Computed values

r2SCAN+rVV10 with HSE06 band edges predicts that AlGaAs2(100) [zincblende (110)] covered by CsS(011) has a ΔE_v (CsS relative to AlGaAs2) of -0.209 eV and a ΔE_c (CsS relative to AlGaAs2) of 0.744 eV.

HSE06 + spin-orbit coupling gives conduction-band electrons in P1 S2 Se1 Zn1 (C2/m, monoclinic) a maximum PF/τ at room temperature with a Seebeck coefficient of at least 100 μV/K in magnitude of 2.4 ×10¹⁰ W/(m K² s) and a maximum PF/τ at 600 K with a Seebeck coefficient of at least 100 μV/K in magnitude of 36 ×10¹⁰ W/(m K² s).

r2SCAN+U gives MgPdV2O6 (C2/m) (remark: the magnetic order is undecided) a max. atomic moment of 0.37 Bohr magnetons, a saturation magnetisation μ_0M_s of 0.03 T, a spin polarization ratio at the Fermi energy (absolute value) of 28 % and a min(E_non-FM) − E_FM of 0.0 meV per magnetic atom.

DFT-r2SCAN gives the strontium platinum sulfide SrPt2S4 (P2_1/m, monoclinic) a CB effective mass m_e* at 2° from the a* direction of 0.45 m0, an electron effective mass along a direction 2° from [001] of 1.1 m0 and an electron effective mass m_e* along the b direction of 1.4 m0.

r2SCAN+rVV10 predicts that the potassium hafnium chloride K2HfCl6 (P2_1/c, monoclinic) has an effective electron mass along c* of 3.0 m0, an electron effective mass m_e* along the b direction of 4.1 m0 and an a-axis electron effective mass of 4.4 m0.

optB88-vdW predicts that TiW2Al5 (P4/mmm) has a mean density of states in a window of roughly ±0.2 eV centred on E_F of 0.623 states/eV per atom.

DFT-r2SCAN predicts that TaNb12Sb3 (Pmmm) has a B_0 of 179 GPa.

Experiment gives Sn4As3 (R3m) a highest zone-centre phonon of 178 cm⁻¹ (single crystal, polarized Raman). r2SCAN+rVV10 predicts that the tin arsenide Sn4As3 (R-3m, rhombohedral) (remark: without LO-TO splitting) has an ω_max(Γ) of 170 cm^-1.

DFT-r2SCAN gives Ca2AlSn (P21/m) a bulk resistivity times mean free path along the axis where the product is largest of 70.8 ×10⁻¹⁶ Ω m².

r2SCAN shifted to the HSE06 gap predicts that Mg3Al7Si4O22 (Amm2) has a refractive index for 589 nm light polarised parallel to the a-axis of 1.61, a n (E ∥ b, λ = 589 nm) of 1.62 and an index of refraction along c at a wavelength of 589 nm of 1.62.

PBEsol+DMFT predicts that MnFe8Co3Pt4 (P4mm) has a long-time d-shell moment in the paramagnet (maximum over sites) of 2.603 Bohr magnetons and a highest instantaneous on-site magnetic moment of the d electrons of 2.831 Bohr magnetons.

DFT-r2SCAN predicts that YIr3Si2 (P6/mmm) has a mean imaginary dielectric constant ε₂ due to interband transitions at wavelengths of 800 to 2500 nm of 18.

r2SCAN+rVV10 gives the calcium magnesium chloride Ca2MgCl6 (C2/m, monoclinic) an electron effective mass m_e* along the b direction of 0.53 m0, an effective electron mass at 4° to the a direction of 1.7 m0 and an effective mass of electrons at an angle of 4° to the normal of the ab plane of 9.3 m0.

r2SCAN+rVV10 gives Ba3Sn2Bi2 (C2/m) an atomic volume of 39.2 Å³/atom.

DFT-PBEsol gives the silver yttrium scandium carbide AgY2ScC (P4/mmm, tetragonal) (fixed MgY2ScC cell) a calculated band gap of 0.00 eV.

DFT-PBEsol predicts that K2Mg2PSb (P4mm) (remark: doubtful) has a total (electronic + ionic) dielectric constant of 12.5.

DFT-PBEsol gives Co4PtNi intermetallic (P6/mmm, hexagonal) (at 9 gigapascals) a mean density of states in a window of roughly ±0.2 eV centred on E_F of 1.041 states/eV per atom, an electron spin polarization in an energy window around E_F of -74.46 % and a max. atomic spin moment m_s of 1.747 Bohr magnetons.

DFT-PBEsol predicts that the scandium titanium ruthenium nitride ScTi2RuN (I4/mcm, tetragonal) has a ΔE_f of -1.01 eV atom⁻¹.

r2SCAN with HSE06 band edges gives Li_Mg in magnesium zinc oxide MgZnO2 (P3m1, trigonal) (remark: further charges may be stable) a ZPL energy for electron capture by the 0 charge state of 2.57 eV, a Franck–Condon shift for electron capture at charge 0 of 0.78 eV, an average phonon energy for electron capture in charge state 0 of 53 meV, a lower-bound Huang-Rhys factor for capture of an electron by the defect with charge 0 of 14.7, a classical electron capture barrier for charge state 0 of 1.04 eV and a vertical emission energy for radiative electron capture by the 0 state of 1.79 eV.

the Boltzmann equation for a metal (on r2SCAN's electron-phonon coupling, with PBEsol's spin-orbit correction) gives Ge1 Nb1 Sb1 (P4/nmm, tetragonal) (spin-orbit: if heavy) a ρ_ph(300 K) from r2SCAN with any SOC correction of 45.13 micro-ohm cm, a smallest principal value of the phonon-limited resistivity tensor at room temperature of 39.69 micro-ohm cm, a maximum-to-minimum directional resistivity ratio of 1.57, an electron MFP at room temperature (r²SCAN, incl. SOC correction if any) of 13.2 nm, an electron transport relaxation time τ_tr at room temperature (Drude model, r2SCAN, incl. any SOC correction) of 28.6 fs and a r2SCAN resistivity of a square wire of width 8 nm at room temperature, including any spin-orbit correction of 101.5 micro-ohm cm.

r2SCAN+rVV10 predicts that C14H26Cu2N4O10 (P-1, triclinic) has a stiffness coefficient c44 of 18.7 GPa, a stiffness coefficient c55 of 18.0 GPa, a stiffness coefficient c66 of 8.6 GPa, a stiffness coefficient c14 of 0.9 GPa, a stiffness coefficient c15 of 6.7 GPa and a stiffness coefficient c16 of -1.8 GPa.

DFT-HSE06 predicts that electrons trapped by the film itself in amorphous Al2MgO4 (remark: this method missed its lab check; a learned potential made the glass; only 2 of 6 sites gave a value) has a site-to-site standard deviation of the vertical transition level (-1 → -2) relative to the valence band maximum of 0.13 eV.

r2SCAN+rVV10 predicts that C2H8Br2CdN4S2 (Pnma, orthorhombic) has an avg. Bader charge (Cd) of 0.99 e, an avg. Bader charge (C) of 1.05 e, an avg. Bader charge (N) of -1.30 e, an avg. Bader charge (H) of 0.47 e, an avg. Bader charge (S) of -0.16 e and an avg. Bader charge (Br) of -0.66 e.

DFT-r2SCAN gives Nd2Zn17 intermetallic (R-3m, rhombohedral) a ρ_a(300 K) of 19 micro-ohm cm and a ρ (I ∥ c) at room temperature of 16 micro-ohm cm.

r2SCAN+rVV10 predicts that the iron palladium selenide FePd2Se6 (C2/m, monoclinic) has a plasma energy ħω_p of 1.67 eV, a v_F,rms of 2.95 ×10⁵ m/s, an electrical resistivity times electron MFP of 55.9 ×10⁻¹⁶ Ω m², a min. plasma freq. of 1.52 eV, a plasma frequency along the direction where it is highest of 1.88 eV and a product of bulk resistivity and mean free path (ρ_0λ) along the optimal axis of 47.0 ×10⁻¹⁶ Ω m².

DFT-r2SCAN predicts that TeO3 (P6322) has an effective mass of electrons in the (001) plane of 0.25 m0 and an electron effective mass along c of 0.23 m0.

r2SCAN+rVV10 gives the cesium thallium bromide Cs4TlBr5 (I4, tetragonal) a stiffness coefficient c16 of -7.0 GPa.

r2SCAN+rVV10 gives Ba2MgPd4Bi3 (P-4m2) a mean atoms-in-molecules (AIM) basin volume for Ba of 27.0 Å3, a mean atoms-in-molecules (AIM) basin volume for Mg of 8.4 Å3, a mean atoms-in-molecules (AIM) basin volume for Pd of 25.9 Å3 and a mean atoms-in-molecules (AIM) basin volume for Bi of 28.7 Å3.

DFT-HSE06 predicts that the lithium gallium selenide LiGaSe2 (I-42d, tetragonal) (fixed LiAlSe2 cell) has an average electron effective mass of 0.26 m0.

DFT-r2SCAN predicts that Ti6VMn2 intermetallic (C2/m, monoclinic) has a vanadium electric field gradient (V_zz) of 1.39 ×10²¹ V/m², an EFG asymmetry (V) of 0.39, a size of the V NMR quadrupolar coupling C_Q of 1.75 MHz, a highest NQR transition frequency for V of 0.369 MHz, a manganese electric field gradient (V_zz) of -0.66 ×10²¹ V/m² and an EFG asymmetry (Mn) of 0.39.

DFT-r2SCAN gives Ba1 Ge1 Hf1 O5 (C2/c, monoclinic) (remark: without LO-TO splitting) an ω_max(Γ) of 858 cm^-1.

r2SCAN+rVV10 with HSE06 band edges gives an Al(110) contact to 1L WSe2 (remark: this method failed a lab check: a barrier's change between two contacts, against spectra) an electron Schottky barrier of 0.604 eV and a hole Schottky barrier of 1.15 eV.